Calculated properties

Q: What does rev-vdW-DF2 give for Bi$_4$Ga$_4$S$_3$Se$_8$Te (space group Pm, #6)?
A: The mean first-shell distance ⟨R⟩ for the Ga site is 2.922 Å.

Task: estimate the r²SCAN+rVV10 shifted to the HSE06 gap result for Y2Br2Cl (space group C2/m).
Answer: n$_∞$ 2.76, electronic contribution to the dielectric constant 7.61, real part of the complex refractive index at 589 nm 3.05, Δn (long-wavelength limit) 0.234, optical birefringence at 589 nm 1.832 and photon energy hν at the 1 per micron onset of direct absorption 1.31 eV

Q: What does r2SCAN meta-GGA give for BiIr4La2Sb3 (space group P-4m2)?
A: The total spin magnetization with SOC is 0.69 μB per formula unit.

Q: What does r2SCAN meta-GGA give for Ga$_9$Pt$_2$Yb$_3$ (space group Immm, #71)?
A: The intensity reflection coefficient at 450 nm is 57 %, the intensity reflection coefficient at 550 nm is 59 %, the intensity reflection coefficient at 633 nm is 59 % and the intensity reflection coefficient at 650 nm is 59 %.

Q: What does OFR2 give for MgZr3N4 (space group I4/mmm)?
A: The cell volume per atom is 11.6 A^3/atom.

Task: estimate the r2SCAN meta-GGA result for CaPdTe (space group P6$_3$/mmc, #194).
Answer: intensity reflection coefficient at 450 nm 42 %, intensity reflection coefficient at 550 nm 46 %, intensity reflection coefficient at 633 nm 42 % and intensity reflection coefficient at 650 nm 40 %

Task: estimate the r2SCAN meta-GGA result for Bi12SiO20 (space group I23).
Answer: bulk modulus B$_0$ 64 GPa
As measured, it has a bulk modulus of 63 GPa (powder, synchrotron X-ray diffraction under pressure).

Q: What does HSE06 hybrid DFT give for BaCdF$_8$Sn$_2$ (space group P2/m, #10)?
A: The theoretical smallest direct gap is 4.19 eV, the theoretical band gap with SOC is 3.84 eV and the theoretical minimum direct band gap with spin-orbit coupling is 4.16 eV.

Task: estimate the r2SCAN meta-GGA result for Bi$_4$La$_3$Ni$_3$ (space group I$\bar{4}$3d, #220).
Answer: intensity reflection coefficient at 450 nm 46 %, intensity reflection coefficient at 550 nm 45 %, intensity reflection coefficient at 633 nm 46 % and intensity reflection coefficient at 650 nm 45 %

Task: estimate the r2SCAN meta-GGA result for AgCrHfS$_4$ (space group Imma, #74).
Answer: EFG V$_{zz}$ (Hf) -10.1 ×10²¹ V/m², quadrupole asymmetry parameter for hafnium 0.35, modulus of the hafnium nuclear quadrupole coupling e²Qq/h 821 MHz and highest ν$_{NQR}$(Hf) 174 MHz

Task: estimate the r²SCAN+U result for CaF$_6$RbTi (space group Imma, #74).
Answer: electron effective mass along a 4.1 m₀

Task: estimate the HSE06 hybrid DFT result for Mo$_2$S$_8$TaZr (space group Pmm2, #25) (+2% (010) biaxial strain).
Answer: theoretical bandgap energy 0.00 eV

Q: What does r2SCAN meta-GGA give for CoFeP$_2$ (space group Pmc2$_1$, #26)?
A: The single-crystal elastic constant C11 is 339 GPa, the single-crystal elastic constant C12 is 136 GPa, the single-crystal elastic constant C13 is 107 GPa, the single-crystal elastic constant C22 is 387 GPa, the single-crystal elastic constant C23 is 106 GPa and the single-crystal elastic constant C33 is 439 GPa.

Q: What does r2SCAN meta-GGA give for Fe$_2$Hf$_6$N (space group P2$_1$/c, #14)?
A: The net spin moment is 0.00 μB per atom.

Task: estimate the r²SCAN + SOC result for FeIn$_3$Pt$_{12}$ (space group P4/mmm, #123).
Answer: spin magnetization 0.22 T

Q: What does DFT (PBEsol) give for cubic GaN (-1.2% (110) biaxial strain)?
A: The lowest optical phonon frequency at Γ (imaginary shown as negative) is 543.6 cm^-1, the direction-averaged optical dielectric constant is 5.845 and the orientationally averaged refractive index in the long-wavelength limit is 2.418.
Measurements on unstrained GaN (zinc blende, F-43m) find an electronic permittivity of 5.35 (single crystal, 300 K). Measurements on unstrained GaN (zincblende, F-43m) find a refractive index of 2.3 (at 1550 nm).